Computed values

crystal & symmetry & case & method & remark & result \\
\hline
Al2GaRh2NiTi3 & No. 38 & - & DFT (r2SCAN) & - & cell volume per atom 14.6 A^3/atom \\
IrLa6Se3S2 & No. 12 & - & r2SCAN+rVV10 & - & DOS at the Fermi level (SOC included) 0.54 per eV per atom \\
amorphous Al25Hf12.5O62.5 (at.%) & - & F atom occupying an O site, mean across sites & hybrid DFT (HSE06) & this method failed its lab check; a learned potential made the glass & acceptor level (0/1-) above Ev 4.63 eV; acceptor level (0/1-) below Ec 1.10 eV \\
C6H14N2 & No. 14 & - & r2SCAN+rVV10 shifted to the HSE06 gap & - & threshold energy for direct absorption of 1 per micrometer 5.91 eV; calculated offset of the absorption onset above the band gap 0.02 eV; threshold energy for direct absorption of 10 per micrometer 6.02 eV; linear absorption coefficient (direct transitions, 589 nm) 0.00 per μm; η_max of an ideal 0.5 μm thick solar cell (direct transitions only) 0.0 % \\
SnBe2GeAs4 & No. 82 & - & r2SCAN with spin–orbit coupling & The undoped crystal's own electrons and holes change the coefficient by 10 μV/K or more up to 10¹⁸ per cm³ at 900 K, and the second set's often at heavier doping and lower temperature too. Those values hang on the gap, and on giving electrons and holes the same relaxation time. r2SCAN usually makes a gap too narrow. HSE06 gives these bands a gap of 1.19 eV & intrinsic σ/τ along the a axis at 600 K 0.0016 ×10¹⁸ per Ω m s; intrinsic σ/τ along the a axis at 900 K 0.050 ×10¹⁸ per Ω m s; σcc/τ at zero doping and T = 600 K 0.00091 ×10¹⁸ per Ω m s; σcc/τ at zero doping and T = 900 K 0.030 ×10¹⁸ per Ω m s \\
CoSr2O4 & No. 139 & - & r2SCAN+U & One compound that might be among its lowest competing phases, Sr5Co4O12 (from the Materials Project, space group P-3c1, with 126 atoms in its primitive cell), went uncalculated, so the energy above the hull may be too low & hull distance 11 meV per atom \\
V5Sb & No. 65 & - & DFT (r2SCAN) & - & cell volume per atom 14.5 A^3/atom \\
WSeS & No. 187 & self-trapped hole & r2SCAN+rVV10 & no self-trapped carrier was found & polaron stabilization energy 0.00 eV \\